| Crystal | Space group | System | Theory | Result | lab value |
|---|---|---|---|---|---|
| rhombohedral cesium germanium triiodide | - | - | DFT-HSE06 | calculated energy gap 0.96 eV | band gap 1.63 eV |
| AgZn3 | P63/mmc | - | DFT-r2SCAN | D_calc 8.50 g/cm^3; E_compound − E_competing phases 14 meV per atom; electronic DOS g(E_F) 0.21 per eV per atom | - |
| monoclinic K2Mn5Cl12 | P2/m | - | r2SCAN+U+rVV10 | formation energy from the elements -1.72 eV atom⁻¹ | - |
| defect chalcopyrite CdAl2S4 | I-4 | +2% biaxial strain in the (110) plane | PW91 | calculated energy gap 2.76 eV | unstrained CdAl2S4 (tetragonal, I-4): band gap 4.2 eV (approximate) |
| monoclinic HfSeS2 | P21/m | - | r2SCAN+rVV10 | mean atomic volume 21.8 A^3/atom | - |
| IrCuAl2 | P-6m2 | - | DFT-PBEsol | elastic tensor component C33 299.0 GPa; elastic tensor component C44 68.52 GPa; Poisson's ratio ν_H in the Hill approximation 0.301; polycrystalline longitudinal sound velocity 5.286 km/s; aggregate shear-wave velocity V_S 2.822 km/s; Debye temperature Θ_D from the average sound velocity 391.1 K | - |
| cubic Ba2CaUO6 | Fm-3m | - | DFT-r2SCAN | ε_elec from r2SCAN 3.96 | - |
| monoclinic Cs2CdIBr3 | P21/m | - | DFT-HSE06 | calculated energy gap 4.36 eV | - |